First-principles data

Formula  Space group  Case  Method  Result  experiment
Zn₄SeS₃  P4̄3m, no. 215  Mg-on-Zn substitution, 1 in 16  PBEsol  unit-cell edge length a 5.446 Å; avg. dopant–NN distance (4 neighbors) 2.448 Å; per-atom volume change ΔV/V0 0.975 %  -
cristobalite-like boron orthophosphate  -  +0.5% biaxial strain in the (110) plane  r2SCAN  unit-cell edge length a 4.361 Å; lattice parameter c 6.695 Å; mass density 2.760 g/cm3; average distance from each atom to its closest neighbor 1.475 Å; out-of-plane strain normal to (110) -0.207 %  unstrained BPO4 (high-cristobalite type, I-4): density 2.76 g/cm³ (flotation); unstrained BPO4 (tetragonal, ordered low-cristobalite superstructure, I-4): a = 4.34, c = 6.65 Å (293 K, powder X-ray diffraction with LaB6 standard)
Au₅Sn  R32, no. 155  -  r2SCAN  unit-cell edge length a 5.130 Å; lattice parameter c 14.52 Å; mass density 16.61 g/cm3; average distance from each atom to its closest neighbor 2.930 Å  a = 5.092, c = 14.333 Å (diffraction), density 17.08 g/cm³ (ζ', hcp)
hexagonal molybdenum monophosphide  -  at 6 GPa  PBEsol  unit-cell edge length a 3.175 Å; lattice parameter c 3.158 Å; mass density 7.643 g/cm3; average distance from each atom to its closest neighbor 2.419 Å; minimum distance from Mo to its nearest neighbors 2.419 Å; longest Mo–X distance (X = first-shell neighbor) 2.419 Å  MoP (WC type, hexagonal, P-6m2) at ambient pressure: a = 3.23, c = 3.207 Å; MoP (hexagonal, P-6m2) at ambient pressure: density 7.34 g/cm³ (298 K)
NaCl (table salt)  -  -  PBEsol  unit-cell edge length a 5.594 Å; mass density 2.218 g/cm3; average distance from each atom to its closest neighbor 2.797 Å; average distance d_avg from Cl to the 6 nearest atoms 2.797 Å  a = 5.63 Å (NaCl type, 298 K), density 2.163 g/cm³ (rocksalt, single crystal)
Ta₂O₅ (tantalum(V) oxide)  Cmmm, no. 65  -  PBEsol  unit-cell edge length a 3.845 Å; cell length b 13.02 Å; lattice parameter c 3.865 Å  -
β-carborundum  -  at 4 GPa  PBEsol  unit-cell edge length a 4.331 Å; mass density 3.279 g/cm3; average distance from each atom to its closest neighbor 1.875 Å; minimum distance from Si to its nearest neighbors 1.875 Å; longest Si–X distance (X = first-shell neighbor) 1.875 Å; relative change in volume ΔV/V0 -1.727 %  SiC (3C, F-43m) at ambient pressure: density 3.2 g/cm³ (300 K); SiC (β (fcc), F-43m) at ambient pressure: a = 4.359 Å
Li3Sb  Fm-3m  -  r2SCAN  unit-cell edge length a 6.532 Å; mass density 3.398 g/cm3; average distance from each atom to its closest neighbor 2.828 Å; average distance d_avg from Sb to the 8 nearest atoms 2.828 Å  a = 6.57 Å (β, cF16), density 3.34 g/cm³ (β, BiF3 type, X-ray density)
Si3C2Ge  P3m1  -  r2SCAN  unit-cell edge length a 3.058 Å; lattice parameter c 19.35 Å; mass density 3.833 g/cm3; average distance from each atom to its closest neighbor 2.062 Å  -
Lu₂Mn₃Si₆  Cmmm, no. 65  -  PBE  unit-cell edge length a 9.393 Å; cell length b 10.51 Å; lattice parameter c 3.574 Å  -
rutile-type rhodium(IV) oxide  -  at 3 GPa  PBEsol  unit-cell edge length a 4.446 Å; lattice parameter c 3.072 Å; mass density 7.377 g/cm3; average distance from each atom to its closest neighbor 1.931 Å; minimum distance from Rh to its nearest neighbors 1.931 Å; longest Rh–X distance (X = first-shell neighbor) 1.957 Å  RhO2 (rutile, P42/mnm) at ambient pressure: a = 4.486, c = 3.088 Å; RhO2 (tetragonal, P42/mnm) at ambient pressure: density 7.2 g/cm³ (298 K)
cubic BAs  F-43m  -  PBEsol  unit-cell edge length a 4.775 Å; average distance from each atom to its closest neighbor 2.067 Å; average distance d_avg from B to the 4 nearest atoms 2.067 Å  a = 4.777 Å (cubic, 298 K)
InGa₃S₄  P3m1, no. 156  Ge-on-Ga substitution (site 3 of 3), 16.7% Ge  PBE+D3(BJ)  unit-cell edge length a 3.692 Å; lattice parameter c 15.50 Å; avg. dopant–NN distance (4 neighbors) 2.411 Å; per-atom volume change ΔV/V0 1.351 %  -
ZnO (zinc(II) oxide)  I4/mmm, no. 139  under -0.8% of biaxial strain in the (001) plane  PBEsol  unit-cell edge length a 2.998 Å; lattice parameter c 4.297 Å  -
Cd₂Zn₆S₇Se  P3m1, no. 156  +1.6% biaxial strain in the (0001) plane  PBEsol  unit-cell edge length a 3.941 Å; lattice parameter c 25.37 Å; mass density 4.480 g/cm3; average distance from each atom to its closest neighbor 2.359 Å; minimum distance from S to its nearest neighbors 2.316 Å; longest S–X distance (X = first-shell neighbor) 2.502 Å  -
IrPt  Pmmn, no. 59  Au-on-Pt substitution, 1 in 16  PBEsol  unit-cell edge length a 2.751 Å; cell length b 3.860 Å; lattice parameter c 5.498 Å; avg. dopant–NN distance (12 neighbors) 2.772 Å; per-atom volume change ΔV/V0 0.409 %  -